DFT results

Compound & Space group & Case & Theory & Remark & Result & lab value \\
\hline
strontium vanadium oxide (Sr2VO4) & P21/c & absolute temperature 300 K & r²SCAN+U & - & isochoric volumetric heat capacity 2.24 MJ/(m³ K) & - \\
titanium iron gallium arsenide (Ti2Fe4GaAs) & P4/mmm & temperature: 300 & Boltzmann equation in r²SCAN & - & lattice thermal conductivity (κxx + κyy + κzz)/3 at room temperature in r2SCAN 33.3 W/mK; lowest directional κL at room temperature (r2SCAN, phonon BTE) 31.83 W/mK; κL anisotropy (max/min) at room temperature from the r²SCAN phonon BTE 1.07; average frequency-normalised phonon linewidth at room temperature (Boltzmann transport, r2SCAN) 0.22 %; wave-like tunneling fraction of the lattice thermal conductivity at room temperature from the Boltzmann transport equation with r2SCAN 0.56 % & - \\
ScMn6Ge6 & P6/mmm & - & r²SCAN & - & net spin moment 0.00 Bohr magnetons per atom & - \\
ordered Hf0.75Zr0.25Pd3 & P4/mmm & - & r²SCAN & - & ε″ (interband, 0.5 eV) 1.9; ε″ (interband, 0.75 eV) 2.4; ε″ (interband, 1 eV) 8.6; ε″ (interband, 1.25 eV) 13; ε″ (interband, 1.5 eV) 16; ε″ (interband, 2 eV) 31 & - \\
barium silver tin oxide (Ba4AgSn3O12) & Im-3m & - & r²SCAN & - & formation energy -2.11 eV per atom & - \\
scandium rhodium aluminum boride (Sc2Rh5AlB2) & P4/mbm & B-site P, substituted fraction x = 1/8 & HSE & - & calculated highest occupied to lowest unoccupied eigenvalue gap 0.000 eV & - \\
titanium molybdenum gallium carbide (TiMo2GaC2) & P63/mmc & - & r²SCAN & - & electronic density of states at the Fermi level N(EF) 0.43 per eV per atom & - \\
NaFe3Al6Si6O21(BO3)3F & R3m & - & r²SCAN+U & - & bulk elastic modulus 131 GPa & - \\
intermetallic NiAuSn2 & P-3m1 & - & HSE & without LO-TO splitting & highest-frequency Γ mode without LO–TO splitting 219 1/cm & - \\
sodium palladium carbide (Na2PdC2) & P-3m1 & -1.2% axial strain in the [0001] direction & GGA-PBEsol & - & calculated min. direct gap 0.715 eV & unstrained Na2PdC2 (P-3m1): smallest direct gap = 2.09 eV (powder, diffuse reflectance) \\
Mg3Rh2Ag & Cmmm & - & r²SCAN & - & modulus of rigidity 58.8 GPa; modulus of elasticity in tension 149 GPa; Poisson ratio 0.27; crystal density 6.87 g cm⁻³; bulk modulus −V(∂P/∂V) 108 GPa; AU 0.22 & - \\
intermetallic Zr3WFe8 & R3m & - & r²SCAN & - & electronic density of states at the Fermi level N(EF) 0.60 per eV per atom & - \\
Rh/4H-SiC(0001) interface & - & - & r²SCAN & - & interfacial energy γ -0.27 J/m2 & - \\
TiSn2O6 & P42/mnm & - & r²SCAN & - & mean Bader charge on titanium atoms 2.41 e; mean Bader charge on tin atoms 2.62 e; mean Bader charge on oxygen atoms -1.27 e & - \\
intermetallic ThNi2Al3 & P6/mmm & - & r²SCAN & - & ε″ (interband, 0.5 eV) 26; ε″ (interband, 0.75 eV) 21; ε″ (interband, 1 eV) 23; ε″ (interband, 1.25 eV) 23; ε″ (interband, 1.5 eV) 24; ε″ (interband, 2 eV) 23 & - \\
intermetallic BaLaAu2Sn2 & P-3m1 & - & r²SCAN & - & net spin magnetisation including spin-orbit coupling 0.66 μB per formula unit & - \\
orthorhombic nickel monogermanide & Pnma & - & r²SCAN, harmonic & - & r²SCAN maximum phonon frequency ω_max 283 1/cm; lowest wavenumber of the cell-doubling phonons calculated with r2SCAN (negative if imaginary) 75 1/cm; ω_upper/ω_lower of the lowest phonon gap (r2SCAN, 1 if none) 1; RMS displacement of Ge along one axis at 0 K (r2SCAN) 0.039 Å; average vibrational frequency of Ge (r2SCAN) 179 1/cm; ⟨F⟩_Ge (r²SCAN) 153 N/m & - \\
Er on SiGe(001) & - & - & r²SCAN with HSE06 band edges & 4f levels left out & n-SBH 0.25 eV; p-SBH 0.79 eV & - \\
C11H12O5 & P1 & - & r²SCAN+rVV10 & - & electron effective mass along a direction 15° from [110] 1.4 m_e; electron effective mass along a direction 20° from [1−11] 2.3 m_e; electron effective mass along a direction 12° from [10−1] 7.8 m_e & - \\
Sc2ZrRh3 & P4/mmm & - & r²SCAN & - & unscreened free-carrier plasma energy ħω_p 4.89 eV; lowest bare plasma energy over all polarisations 4.71 eV; lowest plasmon frequency 11.09 eV; −ε′/ε″ (633 nm) 0.27; opaque-surface solar absorptance α_sol 43 %; daylight transmission at 10 nm thickness 42 % & - \\
amorphous Si52Al29Zr10B9 oxynitride with 16% N & - & - & r²SCAN+rVV10 & a learned potential made the glass & longitudinal speed of sound 6.51 km/s; transverse sound speed cT 3.74 km/s & - \\
dysprosium antimonide (Dy5Sb2) & Cmcm & (131) surface & r²SCAN+rVV10 & - & workfunction 3.43 eV & - \\
non-crystalline Hf0.33La0.26Al0.24Y0.17Ox & - & - & r²SCAN+rVV10 & a learned potential made the glass; this method failed its lab check; its conductivities tend to be low & 600 K thermal conductivity by the Allen-Feldman (AF) method 0.917 W/mK & - \\
C13H16N4O2 & P-1 & - & r²SCAN+SOC & - & spin-splitting energy ΔE (VB) 0.00 meV; valence-band linear Rashba/Dresselhaus spin-splitting coefficient 0.00 eV Å; SOC-induced conduction-band spin splitting 0.00 meV; linear spin-splitting coefficient of the conduction band 0.00 eV Å & - \\